| crystal | space group | observed | functional | result |
|---|---|---|---|---|
| rutile RuO2 | - | volume 10.46 Å³/atom (diffraction), density 6.97 g/cm³ (rutile), bulk modulus 270 GPa (rutile, isothermal), heat capacity 56.5 J/(mol K) (298 K) | r2SCAN | V(300 K) 10.57 Å^3/atom; mass density at 300 K 6.97 g cm⁻³; static bulk modulus 258 GPa; modulus of hydrostatic compression at a temperature of 0 K 252 GPa; modulus of hydrostatic compression at a temperature of 300 K 250 GPa; heat capacity at constant pressure (T = 300 K) 55.8 J/(mol K) |
| double perovskite Ba2NiMoO6 | Fm-3m | - | r2SCAN+U | C_V at 50 K 36 J/(mol K); C_V at 100 K 94 J/(mol K); C_V at 200 K 167 J/(mol K); C_V at 298 K 201 J/(mol K); C_V at 600 K 235 J/(mol K); C_V at 1000 K 244 J/(mol K) |